First-principles data

| Crystal | Space group | Method | Result | experiment |
|---|---|---|---|---|
| Cr2B | I4/mcm | PBEsol | elastic constant C33 528.0 GPa; elastic constant C44 221.9 GPa; Poisson's ratio (Hill average) 0.238; longitudinal speed of sound in a polycrystal 9.139 km/s; transverse speed of sound in a polycrystal 5.356 km/s; elastic Debye temperature 846.3 K | Cr2B (Cr2B intermetallic, Fddd): Debye temperature 804 K (calorimetric, heat capacity) |
| tetragonal Sm<sub>3</sub>Mg<sub>2</sub>N<sub>5</sub>S<sub>2</sub> | P4/nmm | r2SCAN+rVV10 | formation energy -1.4 eV/atom | - |